Computed values

* Cu2BaSiSe3S [P1, triclinic]: r2SCAN+rVV10 bulk modulus B_0 40 GPa
* Ti4MgN2S [P-6m2, hexagonal]: DFT (r2SCAN) bulk modulus B_0 135 GPa
* RuAgSbO6 [C2/c, monoclinic]: DFT (r2SCAN) bulk modulus B_0 103 GPa
* C16H16N2O10Zn [P1, triclinic]: r2SCAN+rVV10 bulk modulus B_0 26 GPa
* intermetallic MgVRh4Ga2 [P4/mmm, tetragonal]: MACE-MPA-0 (machine-learned potential) bulk modulus B_0 168 GPa
* intermetallic Ta5Co [Cmmm, orthorhombic]: MACE-MPA-0 (machine-learned potential) bulk modulus B_0 191 GPa
* zinc vanadium oxide (Zn2V4O9) [P-1, triclinic]: r2SCAN+U bulk modulus B_0 203 GPa
* copper manganese oxide (CuMnO2) [Pnma, orthorhombic]: r2SCAN+U bulk modulus B_0 137 GPa; vs observed: CuMnO2 (monoclinic distorted delafossite, C2/m): bulk modulus = 116 GPa (powder, synchrotron XRD in diamond anvil cell)
* PdNi3Ti2ZrAs4 [Pm, monoclinic]: DFT (r2SCAN) bulk modulus B_0 144 GPa
* ordered Ga0.5Al0.5Cl2 [Pnna, orthorhombic]: r2SCAN+rVV10 bulk modulus B_0 16 GPa
* CaCo2H6 [P6/mmm]: DFT (r2SCAN) bulk modulus B_0 78 GPa
* PdAg2Au2 [C2/m]: DFT (r2SCAN) bulk modulus B_0 138 GPa
* intermetallic HfNbNi6 [P-6m2, hexagonal]: DFT (r2SCAN) bulk modulus B_0 216 GPa
* ordered Sc0.5In0.5N [R3m, rhombohedral]: PET-MAD-S 1.6+D3(BJ) (machine-learned potential) bulk modulus B_0 139 GPa
* Co2InB2 [Cmmm]: PET-OMat-S (machine-learned potential) bulk modulus B_0 164 GPa
* ordered PbZnS0.5Te1.5 [Pm, monoclinic]: DFT (LDA) bulk modulus B_0 45 GPa
* Bi2GeS4 [R3m, rhombohedral]: r2SCAN+rVV10 bulk modulus B_0 36 GPa
* intermetallic BaCu2Ga [R-3m, rhombohedral]: r2SCAN+rVV10 bulk modulus B_0 58 GPa
* ordered SrSn0.5Ge0.5Te2 [P2/m, monoclinic]: r2SCAN+rVV10 bulk modulus B_0 42 GPa
* KNa2FeO3 [Pnma]: r2SCAN+U bulk modulus B_0 61 GPa
* rubidium lead oxide (Rb4PbO4) [P-1, triclinic]: DFT (r2SCAN) bulk modulus B_0 32 GPa
* Ga3Ni5CoGeAs2 [Pmn2_1, orthorhombic]: DFT (r2SCAN) bulk modulus B_0 145 GPa
* Pd3AgSe [Pa-3]: DFT (r2SCAN) bulk modulus B_0 125 GPa
* strontium gold arsenide (Sr2AuAs) [Fm-3m, cubic]: r2SCAN+rVV10 bulk modulus B_0 49 GPa
* C2H7BaO8P [P21/c]: r2SCAN+rVV10 bulk modulus B_0 34 GPa
* intermetallic LaMnZn11 [C2/m, monoclinic]: DFT (r2SCAN) bulk modulus B_0 86 GPa
* GaZn2SbO6 [R3, rhombohedral]: DFT (r2SCAN) bulk modulus B_0 204 GPa
* ZnInPTe [Pmn21]: r2SCAN+rVV10 bulk modulus B_0 60 GPa
* cesium zinc oxide (Cs2ZnO2) [I4/mmm, tetragonal]: PET-OMat-S (machine-learned potential) bulk modulus B_0 20 GPa
* ordered HfTa0.25Nb0.75N [I4mm, tetragonal]: DFT-PBEsol bulk modulus B_0 227 GPa
* Fe2NiPdAl4 [R-3m]: r2SCAN+rVV10 bulk modulus B_0 140 GPa
* ordered Ba0.5Sr0.5LaAu4 [Immm, orthorhombic]: DFT-PBEsol bulk modulus B_0 65 GPa